When LiAuO2 in I4122 is calculated with DFT-HSE06, the calculated direct gap Eg^dir is 3.24 eV.
We ran r2SCAN+rVV10 on RbYMg2S4 in R-3m and found that its mean atomic volume is 24.9 Å3/atom.
We ran MS2 on SnInNb₆ in Pm3̄ and found that its mean atomic volume is 18.4 Å3/atom.
When Co₂RhNb in P4/mmm is calculated with DFT-PBEsol, the mean atomic volume is 12.5 Å3/atom.
When ReFeNiO₆ in P4̄2₁m is calculated with r2SCAN+U, the magnetization M is 0.00 μB/atom.
We ran DFT-r2SCAN on CuCo₁₁Fe₄ in P4̄3m and found that its maximum atomic magnetic moment μ_max is 2.95 μB, its μ0M is 2.11 T, its abs((N_↑ − N_↓)/(N_↑ + N_↓)) at EF is 68 % and its min(E_non-FM) − EFM is 184 meV per magnetic atom.
We ran DFT-PBE on Sr₃SiO₄I₂ in C2/c and found that its mean atomic volume is 23.4 Å3/atom.
When ReBe₃N₄ in I4̄2m is calculated with DFT-r2SCAN, the mean atomic volume is 8.9 Å3/atom.
When anatase TiO2 in I41/amd (at 4.5 GPa) is calculated with Buckingham (force field), the mean atomic volume is 11.0 Å3/atom. In the lab, TiO2 (I41/amd) at ambient pressure shows a volume of 11.37 Å³/atom (298 K, diffraction).
We ran DFT-r2SCAN on Pt₂LaGe in Cmcm and found that its magnetization M is 0.00 μB/atom.
When AlInN₂ in R3m ((0001) plane strained biaxially by -1.6%) is calculated with DFT-PBEsol (remark: without LO-TO splitting), the ω_max(Γ) is 731 cm^-1.
When YKSe₂ in R3̄m is calculated with r2SCAN+rVV10, the mean atomic volume is 28.6 Å3/atom.